First-principles data

r²SCAN run on tetragonal Ni6SiTe2 in I4mm, #107 finished: magnetic moment = 0.0 μ_B/atom
r²SCAN run on CaGaSn in P63/mmc finished: mean atoms-in-molecules (AIM) charge on Ca = 1.37 e, mean atoms-in-molecules (AIM) charge on Ga = -0.47 e, mean atoms-in-molecules (AIM) charge on Sn = -0.90 e
r²SCAN+rVV10 run on hexagonal HgPtTh in P-6m2, #187 finished: cell volume per atom = 23 Å³ per atom
HSE run on ZnAlGaO4 in Fd-3m, #227, random-alloy phase finished: calculated band gap including spin-orbit coupling = 5.18 eV, calculated bowing constant of the band gap = 0.48 eV
r²SCAN+rVV10 run on V2O5(001)/RbErS2(0001) finished: work of separation W_sep = 0.679 J/m², closest atomic contact across the interface = 2.76 Å, interface dipole = 5.61 eV
r²SCAN run on monoclinic Pt2IrLa4 in C2/m, #12 finished: density of states at the Fermi level = 0.62 per eV per atom
r²SCAN+rVV10 run on monoclinic GaMnTlSe3 in P21/m, #11 finished: cell volume per atom = 26 Å³ per atom
r²SCAN run on hexagonal Pt2PdMg3Y3 in P-62m, #189 finished: yttrium 4d density of states at the Fermi energy per eV per yttrium atom = 1.44, palladium 4d density of states at the Fermi energy per eV per palladium atom = 0.17, platinum 5d density of states at the Fermi energy per eV per platinum atom = 0.18
r²SCAN run on monoclinic GaTi2Si in P21/m, #11 finished: mean atoms-in-molecules (AIM) charge on Ti = 1.26 e, mean atoms-in-molecules (AIM) charge on Ga = -1.05 e, mean atoms-in-molecules (AIM) charge on Si = -1.48 e
HSE06+SOC run on In0.125Ga0.875As0.8125P0.1875/In0.375Ga0.625As0.125P0.875 on GaAs(001) finished: conduction band step from the first layer to the second layer = 0.194 eV, valence band step from the second layer to the first layer = 0.332 eV, calculated band gap of the first layer = 1.30 eV, calculated band gap of the second layer = 1.83 eV
r²SCAN+U and HSE06 run on ZnNiMnO4 in P4122 finished: wavenumber of the most intense infrared band = 543 cm-1, IR intensity of the most intense mode = 972 km/mol, sum of IR intensities = 4698 km/mol, highest polar LO phonon frequency = 707 cm-1
r²SCAN run on tetragonal RuU2C2 in I4/mmm, #139 (remark: metallic, and in good metals electrons carry most of the heat) finished: Pugh's ductility index (B/G) = 3.55, speed of longitudinal sound waves = 4.32 km s⁻¹, sound velocity vT (shear mode) = 1.95 km s⁻¹, average elastic wave velocity vm = 2.20 km s⁻¹, θD = 267 K, κph,min = 0.76 W m-1 K-1
r²SCAN run on TaRuP in Pnma finished: root-mean-square displacement of Ta along one axis at 0 K = 0.029 Å, root-mean-square displacement of Ru along one axis at 0 K = 0.031 Å, root-mean-square displacement of P along one axis at 0 K = 0.041 Å
r²SCAN run on orthorhombic Ga4HfSc in Immm, #71 finished: smallest gallium–gallium separation d_min = 2.46 Å, Sc–Ga nearest-neighbor distance = 2.94 Å, Hf–Ga nearest-neighbor distance = 2.95 Å
r²SCAN run on LiCaAlF6 in P-31c finished: Al–F nearest-neighbor distance = 1.81 Å, Li–F nearest-neighbor distance = 1.99 Å, Ca–F nearest-neighbor distance = 2.28 Å
r²SCAN run on hexagonal Ga2CoY6 in P-62m, #189 finished: magnetic moment on the cobalt atom = -1.04 Bohr magnetons, magnetic moment on the gallium atom = -0.08 Bohr magnetons
r²SCAN run on orthorhombic Al3IrV12 in Pmmm, #47 finished: smallest vanadium–vanadium separation d_min = 2.28 Å, V–Ir nearest-neighbor distance = 2.63 Å, V–Al nearest-neighbor distance = 2.64 Å
HSE run on triclinic Mn(H2PO4)2·4H2O in P-1, #2 finished: calculated bandgap = 5.5 eV
r²SCAN run on orthorhombic FeMnCr2 in Pmmm, #47 finished: magnetic moment = 0.7 μ_B/atom
r²SCAN run on cubic PbTm3C in Pm-3m, #221, neutral V_Pb defect, in the lead-rich limit finished: unrelaxed E_form = 4.43 eV
r²SCAN run on tetragonal Ni8BaAs4 in I4/m, #87 finished: average interband ε₂ between 800 and 2500 nm = 40
r²SCAN+rVV10 run on orthorhombic H2O in Cmc21, #36 finished: energy above the convex hull = 0.0 meV/atom, cohesive energy of the solid = 3.57 eV atom⁻¹, calculated density = 1.01 g cm⁻³ [experiment: density 0.92 g/cm³ (ice XI (orthorhombic)); H2O (hexagonal, P63/mmc): cohesive energy 3.3365 eV per atom (0 K)]
r²SCAN run on orthorhombic PdNi4 in Immm, #71 finished: magnetic moment = 0.7 μ_B/atom
r²SCAN+SOC run on hexagonal AgBaSb in P63/mmc, #194, n-type conduction (remark: The undoped crystal's own electrons and holes change the coefficient by 10 μV/K or more up to 10¹⁸ per cm³ at 300 K, up to 10¹⁹ at 600 K and up to 10²⁰ at 900 K, and the second set's often at heavier doping and lower temperature too. Those values, of which some even have their sign reversed, hang on the gap, and on giving electrons and holes the same relaxation time. r2SCAN usually makes a gap too narrow. HSE06 gives these bands a gap of 0.33 eV) finished: maximum PF/τ at 300 K = 13 ×10¹⁰ W/(m K² s), maximum PF/τ at 600 K = 37 ×10¹⁰ W/(m K² s), maximum PF/τ at 900 K = 70 ×10¹⁰ W/(m K² s)
r²SCAN+SOC run on monoclinic CrTe2 in C2/m, #12, ↑↑↓ spin order finished: magnetic moment = 0.3 μ_B/atom [experiment: CrTe2 (P-3m1): saturation moment per atom 0.7 μB (magnetisation)]
r²SCAN run on hexagonal NiTmP in P63/mmc, #194 finished: reflectance (λ = 450 nm) = 30 %, reflectance (λ = 550 nm) = 45 %, reflectance (λ = 633 nm) = 52 %, reflectance (λ = 650 nm) = 51 %
GGA-PBEsol run on tetragonal AlZn2MgCa in I-4m2, #119 finished: minimum optical phonon frequency ω_min at the Γ point (imaginary modes negative) = 104.0 cm-1, phonon-limited in-plane resistivity ρab at 300 K = 10.81 μΩ-cm, c-axis electron-phonon resistivity at 300 K = 9.414 μΩ-cm, total EPC strength λ = 0.364, mean free path of electrons at 300 K = 10.35 nm
r²SCAN run on cubic Ir3Mg3Si8 (111) surface in F-43m, #216, top layer a half layer of Mg, then 3 Ir and, on the other side, top layer a half layer of Mg, then 6 Si finished: surface energy γ̄ (mean of top and bottom surfaces) = 1.26 J/m², azimuthally averaged mean surface stress (tensile > 0) = 0.4 N/m
MACE-MPA-0 (machine-learned potential) run on CrNi6P in P4/mmm finished: minimum optical phonon frequency ω_min at the Γ point (imaginary modes negative) = 75.84 cm-1
r²SCAN+rVV10 run on NiGaTe in R-3m finished: CIE 1976 lightness = 71, CIELAB a* = 4, colour coordinate b* = -2, CIELAB chroma C* = 5
learned potential, on a structure that it relaxed and DFT didn't run on tetragonal Sr3BaTe2Se2 (001) surface in P4/nmm, #129 finished: ΔE_O* (MLFF energy and relaxation, not DFT-relaxed) = 1.76 eV, ΔE_S* (MLFF energy and relaxation, not DFT-relaxed) = 0.30 eV, MLIP-predicted adsorption energy difference (O minus S) at the MLIP-optimized geometry without DFT reoptimization = 1.45 eV
r²SCAN run on orthorhombic ZnScY3 in Cmcm, #63 finished: shear modulus G = 29.7 GPa, elastic modulus = 74.3 GPa, Poisson's coefficient ν = 0.25, calculated density = 4.61 g cm⁻³, incompressibility K = 49.5 GPa, AU = 0.37